Measured properties

AlPO4 (C2221, 24 atoms per cell, powder) | experimental | unit cell volume 351.1 Å³, or 14.63 Å³ per atom
Pb5(VO4)3Cl (vanadinite, P63/m, 42 atoms per cell) | experimental | unit cell volume 676.4 Å³, or 16.11 Å³ per atom
Eu(OH)3 (hexagonal, P63/m, 14 atoms per cell) | experimental | unit cell volume 127.9 Å³, or 9.13 Å³ per atom
CaMgC2O6 (R-3, hexagonal axes, 30 atoms per cell, diffraction) | experimental | unit cell volume 320.2 Å³, or 10.67 Å³ per atom
Zn4B6O13 (I-43m, 46 atoms per cell, 180 K, diffraction) | experimental | unit cell volume 417.4 Å³, or 9.07 Å³ per atom
Tm3Cu4Ge4 (Immm, 22 atoms per cell, diffraction) | experimental | unit cell volume 375.1 Å³, or 17.05 Å³ per atom
MnCr2O4 (spinel, Fd-3m, 56 atoms per cell) | experimental | unit cell volume 598.2 Å³, or 10.68 Å³ per atom
AuC5N11H6Cl2 (P-1, 50 atoms per cell, 150 K, diffraction) | experimental | unit cell volume 646.6 Å³, or 12.93 Å³ per atom